Calculated properties

Q: What does r²SCAN + SOC give for Cu₂SnTe₃ [#44] (remark: The undoped crystal's own electrons and holes change the coefficient by 10 μV/K or more up to 10²⁰ per cm³ at 300 K, up to 10²⁰ at 600 K and up to 10²¹ at 900 K, and the second set's often at heavier doping and lower temperature too. Those values, of which some even have their sign reversed, hang on the overlap, and on giving electrons and holes the same relaxation time. r2SCAN can close a real gap. HSE06 gives these bands no gap)?
A: The undoped conductivity over relaxation time (a, 300 K) is 24 ×10¹⁸ per Ω m s, the undoped conductivity over relaxation time (a, 600 K) is 28 ×10¹⁸ per Ω m s, the undoped conductivity over relaxation time (a, 900 K) is 34 ×10¹⁸ per Ω m s, the undoped conductivity over relaxation time (b, 300 K) is 12 ×10¹⁸ per Ω m s, the undoped conductivity over relaxation time (b, 600 K) is 14 ×10¹⁸ per Ω m s and the undoped conductivity over relaxation time (b, 900 K) is 17 ×10¹⁸ per Ω m s.

Task: estimate the DFT (r2SCAN) result for YVN₂ [#194].
Answer: lowest optical phonon at the zone centre (negative if imaginary) 102.1 cm⁻¹

Q: What does DFT (r2SCAN) give for Ti₄Rh₃Pt₂ [#12]?
A: The plasma frequency is 2.89 eV, the rms Fermi velocity is 2.93 ×10⁵ m/s, the resistivity times mean free path is 19.4 ×10⁻¹⁶ Ω m², the lowest plasma frequency is 2.17 eV, the highest plasma frequency is 3.66 eV and the resistivity times mean free path along best axis is 12.6 ×10⁻¹⁶ Ω m².

Task: estimate the r²SCAN+SOC result for Ir₂SnPb₃ [#224].
Answer: calculated band gap 0.00 eV

Task: estimate the r²SCAN+rVV10 result for B₁₃C₂(0001) [R-3m]/FeSe₂(001) [Pnnm] (remark: this method failed a lab check: work of separation).
Answer: work of separation 2.86 J/m²

Q: What does r²SCAN+U give for Ba₂CuCr₂F₁₄ [#15]?
A: The energy above hull is 41 meV/atom and the density is 4.38 g/cm³.

Q: What does r²SCAN+rVV10 with HSE06 band edges give for N on Se's site in BaAsSe3 [P21/c] (site 4e at 0.13 0.19 0.95)?
A: The emission width at 300 K (electron capture at charge 0) is 0.45 eV.

Q: What does HSE06, corrected for spin-orbit coupling give for La₂Hf₂O₇ pyrochlore?
A: The calculated band gap is 5.87 eV.
In the lab, La2Hf2O7 (Fd-3m) shows a band gap of 5.6 eV (film, photoconductivity).

Task: estimate the r²SCAN + SOC result for Ti₂Co₃Ge [#194].
Answer: spin magnetisation 0.09 T

Task: estimate the r²SCAN+D3(BJ) result for NbPtSe₃Te [#8].
Answer: density 7.728 g/cm³, mean distance to the nearest neighbour 2.543 Å, lattice constant a 13.93 Å, lattice constant b 3.634 Å, lattice constant c 6.169 Å and β of the conventional cell 116.1 °

Task: estimate the HSE06 + SOC result for the AlGaN (Al fraction 0.1875)–AlGaN (Al fraction 0.625) heterointerface, (10−10) orientation, at the in-plane lattice constant of Al₀.₁₈₇₅Ga₀.₈₁₂₅N.
Answer: electron barrier from the first layer into the second 0.454 eV, calculated first layer's gap 3.62 eV and calculated second layer's gap 4.43 eV

Task: estimate the HISS result for NbS₂ [#194] (starting from the P63/mmc structure).
Answer: density of states within about 0.4 eV of the Fermi level 0.488 states/eV per atom

Task: estimate the hybrid DFT (HSE06) result for Ti₆InBi [#187].
Answer: density of states within about 0.4 eV of the Fermi level 0.830 states/eV per atom and highest zone-centre vibration of the computed cell 274.9 cm⁻¹

Q: What does DFT (r2SCAN) give for Li₃GeS₂(0001) surface [#166]?
A: The surface energy is 0.26 J/m2.

Q: What does r²SCAN shifted to the HSE06 gap give for KAgZrS₃ [#11]?
A: The refractive index at long wavelengths is 2.48, the electronic permittivity is 6.13, the refractive index at 589 nm is 2.73, the birefringence at long wavelengths is 0.253, the birefringence at 589 nm is 0.376 and the onset of direct absorption at 1 per μm is 2.34 eV.

Task: estimate the DFT (r2SCAN) result for Hf₅In(110) surface [#123] (slab thickness = 4.4 Å).
Answer: work function 4.07 eV

Q: What does PBEsol ΔSCF, scaled to measurement give for GdLuO3 [R-3]?
A: The estimated energy of Ce³⁺'s lowest 4f-5d absorption is 3.24 eV.

Task: estimate the hybrid DFT (HSE06) result for RbYIn₂F₆ [#146] (at 6 GPa).
Answer: lowest optical phonon at the zone centre (negative if imaginary) 53.79 cm⁻¹

Task: estimate the a photodiode's simulation (drift-diffusion from r²SCAN and HSE06, with an input set by hand) result for wollastonite-type CaGeO₃ (wavelength: 193, thickness: 2000, diameter: 50, bias: 3, gap: HSE06, bands: semilocal, electron mobility: 32) (remark: with an input set by hand).
Answer: photodiode bandwidth 2.58 GHz, quantum efficiency at 193 nm 100 %, bandwidth-efficiency product 2.58 GHz and saturation current density 171.0 A/cm²

Q: What does r²SCAN+rVV10 and HSE06 give for Mg₃MnSe₄ [#31] (remark: signs depend on the cell's orientation)?
A: The piezoelectric strain coefficient (d15) is 10.2 pC/N, the piezoelectric strain coefficient (d24) is 10.3 pC/N, the piezoelectric strain coefficient (d31) is 5.1 pC/N, the piezoelectric strain coefficient (d32) is 5.1 pC/N and the piezoelectric strain coefficient (d33) is -10.7 pC/N.

Q: What does rVV10 give for CaGeCl₄ [#12] (remark: without LO-TO splitting)?
A: The highest zone-center phonon frequency is 256 cm-1.

Q: What does r²SCAN+U give for Eu₄NiRe₂O₁₂ [#160]?
A: The net magnetic moment is 1.58 μB/atom.

Q: What does DFT (r2SCAN) give for ScAu₃ [#59]?
A: The resistivity at 300 K (a) is 13 μΩ cm, the resistivity at 300 K (b) is 13 μΩ cm and the resistivity at 300 K (c) is 20 μΩ cm.

Task: estimate the r²SCAN+rVV10 result for Ca₃Mg₅F₁₆ [#13].
Answer: bulk modulus 85 GPa